Simulation summary

1. C19H17NO3 (space group P-1, no. 2): r²SCAN+rVV10 shifted to the HSE06 gap onset of direct absorption at 1 per μm 2.80 eV, calculated onset above band gap 0.02 eV, onset of direct absorption at 10 per μm 2.85 eV, direct absorption at 589 nm 0.00 per μm, efficiency of an ideal solar cell 0.5 μm thick by direct absorption 4.6 %
2. Ba3 P4 S16 Tb2 (space group Pbcn, no. 60): PBE+D3 volume 24.3 Å³ per atom [lab value: volume 24.74 Å³/atom (293 K, diffraction)]
3. Cd1 P1 Sb1 Sn1 (space group I212121, no. 24), n-type carriers: HSE06 with spin–orbit coupling highest power factor over relaxation time (300 K) 2.2 ×10¹⁰ W/(m K² s), highest power factor over relaxation time (600 K) 8.0 ×10¹⁰ W/(m K² s), highest power factor over relaxation time (900 K) 17 ×10¹⁰ W/(m K² s)
4. Ge1 Mg1 P2 (space group I-42d, no. 122), positive charge carriers (holes): HSE06 with spin–orbit coupling highest power factor over relaxation time (with a coefficient of at least 100 microvolt per K, 300 K) 10 ×10¹⁰ W/(m K² s)